ordered Sn0.375Si0.625 [P-43m, cubic] by PET-OMat-S (machine-learned potential) -> Voigt–Reuss–Hill shear modulus 38.02 GPa, E_VRH 94.32 GPa, highest Γ-point phonon frequency of the simulation cell 410.6 cm⁻¹, ΔH_mix from the Fd-3m end members Si and Sn 148.5 meV/atom, VRH Poisson's ratio 0.240, Vickers hardness H_V from an empirical formula 5.740 GPa
naquite (FeSi) by GGA-PBEsol -> Voigt–Reuss–Hill shear modulus 152.7 GPa, E_VRH 378.0 GPa, elastic stiffness coefficient c11 422.9 GPa, elastic stiffness coefficient c12 149.0 GPa, elastic stiffness coefficient c44 164.1 GPa, VRH Poisson's ratio 0.238; vs experiment: shear modulus = 116.5 GPa (ultrasonic interferometry with synchrotron X-rays), Young's modulus = 312 GPa (polycrystal, 273 K, flexural resonance), C11 = 316.7 GPa (single crystal, 300 K), C12 = 105.8 GPa (single crystal, 6.5 K, ultrasonic pulse-echo), C44 = 125.2 GPa (single crystal, 300 K)
Ge3SnSi2N8 [Pm, monoclinic] by MACE-MPA-0 (machine-learned potential) -> Voigt–Reuss–Hill shear modulus 66.93 GPa, E_VRH 174.5 GPa, highest Γ-point phonon frequency of the simulation cell 868.5 cm⁻¹, energy of mixing ΔE_mix (reference states: Ge3Si3N8 and Ge3Sn3N8, both in space group Pm) 35.33 meV/atom
Al4Ga3NAs6 [R3m, rhombohedral] by PET-OMAD-S+D3(BJ) (machine-learned potential) -> Voigt–Reuss–Hill shear modulus 23.69 GPa, E_VRH 64.55 GPa, elastic stiffness coefficient c11 104.9 GPa, elastic stiffness coefficient c12 79.24 GPa, elastic stiffness coefficient c13 43.98 GPa, elastic stiffness coefficient c33 162.3 GPa
La2FeAlO6 [P4/mmm] by SevenNet-0 (machine-learned potential) -> Voigt–Reuss–Hill shear modulus 92.01 GPa, E_VRH 235.3 GPa, elastic stiffness coefficient c11 299.1 GPa, elastic stiffness coefficient c12 110.0 GPa, elastic stiffness coefficient c13 118.3 GPa, elastic stiffness coefficient c33 304.9 GPa
CuBr [Fm-3m, cubic] by GGA-PBEsol -> Voigt–Reuss–Hill shear modulus 15.61 GPa, E_VRH 43.44 GPa, elastic stiffness coefficient c11 89.75 GPa, elastic stiffness coefficient c12 55.21 GPa, elastic stiffness coefficient c44 14.59 GPa, highest Γ-point phonon frequency of the simulation cell 146.1 cm⁻¹
zircon-type VLuO4 [I41/amd, tetragonal] by PET-OMAD-S (machine-learned potential) -> Voigt–Reuss–Hill shear modulus 48.61 GPa, E_VRH 127.3 GPa, elastic stiffness coefficient c11 194.7 GPa, elastic stiffness coefficient c12 61.23 GPa, elastic stiffness coefficient c13 60.23 GPa, elastic stiffness coefficient c33 256.8 GPa
Ga2AlTl3Se5Te [Cm, monoclinic] by PBE+D3(BJ) -> Voigt–Reuss–Hill shear modulus 15.04 GPa, E_VRH 37.94 GPa, highest Γ-point phonon frequency of the simulation cell 375.7 cm⁻¹, energy of mixing ΔE_mix (reference states: Tl3Ga3Se5Te and Tl3Al3Se5Te, both in space group Cm) -3.332 meV/atom, VRH Poisson's ratio 0.262
Si2GeSn [P-4m2], -1.5% biaxial strain in the (001) plane by GGA-PBEsol -> Voigt–Reuss–Hill shear modulus 46.27 GPa, E_VRH 115.3 GPa, elastic stiffness coefficient c11 147.1 GPa, elastic stiffness coefficient c12 27.47 GPa, elastic stiffness coefficient c13 51.33 GPa, elastic stiffness coefficient c33 128.0 GPa
Ga2CuLiTe4 [I-4, tetragonal] by PET-OMAD-S (machine-learned potential) -> Voigt–Reuss–Hill shear modulus 17.44 GPa, E_VRH 45.76 GPa, highest Γ-point phonon frequency of the simulation cell 361.7 cm⁻¹, energy of mixing ΔE_mix (reference states: LiGaTe2 and CuGaTe2, both in space group I-42d) 6.583 meV/atom, VRH Poisson's ratio 0.312, longitudinal sound speed in the polycrystalline material 3.448 km/s
B2 CsI by PET-OMAD-S (machine-learned potential) -> Voigt–Reuss–Hill shear modulus 8.13 GPa, E_VRH 19.92 GPa, elastic stiffness coefficient c11 25.15 GPa, elastic stiffness coefficient c12 5.59 GPa, elastic stiffness coefficient c44 7.18 GPa, highest Γ-point phonon frequency of the simulation cell 66.22 cm⁻¹; vs experiment: shear modulus = 7.37 GPa (CsCl type, 286 K, Hill average of single-crystal elastic constants, ultrasonic pulse), Young's modulus = 18 GPa, C11 = 24.5 GPa (single crystal, 293 K, ultrasonic), C12 = 6.36 GPa (single crystal, 298 K), C44 = 6.2 GPa (single crystal, 293 K, ultrasonic)
TaW2N3 [P-62m] by r2SCAN meta-GGA -> Voigt–Reuss–Hill shear modulus 196.5 GPa, E_VRH 504.0 GPa, elastic stiffness coefficient c11 677.4 GPa, elastic stiffness coefficient c12 207.0 GPa, elastic stiffness coefficient c13 234.1 GPa, elastic stiffness coefficient c33 781.0 GPa